Computed values

HfPt4S4Se6 [Cm]
functional: rVV10
E_form: -0.56 eV atom⁻¹

AgIn2Ga9 [P4/mmm]
functional: DFT-r2SCAN
E_form: 0.12 eV atom⁻¹

rhombohedral YBO3 (yttrium orthoborate) [R-3c, rhombohedral]
functional: DFT-r2SCAN
E_form: -3.35 eV atom⁻¹

BeCd3TeS3 [Amm2]
functional: DFT-HSE06
E_form: -0.71 eV atom⁻¹

trigonal As2BaCu2Sr [P-3m1, trigonal]
functional: PET-OMat-S (machine-learned potential)
E_form: -0.77 eV atom⁻¹

cubic Ba3Ge4Rh4 [I-43m, cubic]
functional: DFT-r2SCAN
E_form: -0.70 eV atom⁻¹

LaMnO3 [Pm-3m]
functional: DFT-PBEsol
E_form: -2.70 eV atom⁻¹
measured: LaMnO3 (Pnma): formation enthalpy -1425 kJ/mol, or -2.954 eV/atom (298.15 K, experimental standard enthalpy)

triclinic C11H17NSe3 [P1, triclinic]
functional: DFT (LDA)
remark: doubtful: it includes the strain energy of another functional's geometry
E_form: -0.07 eV atom⁻¹

trigonal FeHfNS2 [P3m1, trigonal]
functional: r2SCAN+rVV10
E_form: -1.24 eV atom⁻¹

orthorhombic As3GaIn4P2 [Imm2, orthorhombic]
functional: DFT-PBEsol
E_form: -0.03 eV atom⁻¹

K3Na3Bi2 [P3m1]
functional: DFT (LDA)
remark: doubtful: it includes the strain energy of another functional's geometry
E_form: -0.44 eV atom⁻¹

orthorhombic Ca2O3Pd [Immm, orthorhombic]
functional: DFT-r2SCAN
E_form: -2.33 eV atom⁻¹

tetragonal InNa2Se4Tl [I-4, tetragonal]
functional: r2SCAN+rVV10
E_form: -0.81 eV atom⁻¹

trigonal Nb10Pb7 [P-31m, trigonal]
functional: DFT-HSE06
E_form: 0.20 eV atom⁻¹

orthorhombic As2La3Sb [Immm, orthorhombic]
functional: r2SCAN+rVV10
E_form: -1.71 eV atom⁻¹

α-GeN2Sr2
functional: DFT-r2SCAN
E_form: -0.82 eV atom⁻¹

tetragonal Ca2GeP3Pd4 [P-4m2, tetragonal]
functional: DFT-r2SCAN
E_form: -0.80 eV atom⁻¹

triclinic CaLa3Ni2Si2 [P1, triclinic]
functional: DFT-PBEsol
E_form: -0.52 eV atom⁻¹

tetragonal CoCrCuO4 [P4_122, tetragonal]
functional: r2SCAN+U
E_form: -1.53 eV atom⁻¹

hexagonal LuO6RbSe2 [P6_3mc, hexagonal]
functional: DFT-r2SCAN
E_form: -1.91 eV atom⁻¹

tetragonal Ag2CdSe4Si [I-42m, tetragonal]
functional: r2SCAN+rVV10
E_form: -0.41 eV atom⁻¹

orthorhombic CuMg2Pd5 [Pbam, orthorhombic]
functional: DFT-r2SCAN
E_form: -0.47 eV atom⁻¹

orthorhombic Ge2Sc3Te [Pmmn, orthorhombic]
functional: r2SCAN+rVV10
E_form: -1.06 eV atom⁻¹

tetragonal MnV2 [I4/mmm, tetragonal]
functional: DFT (LDA)
E_form: -0.26 eV atom⁻¹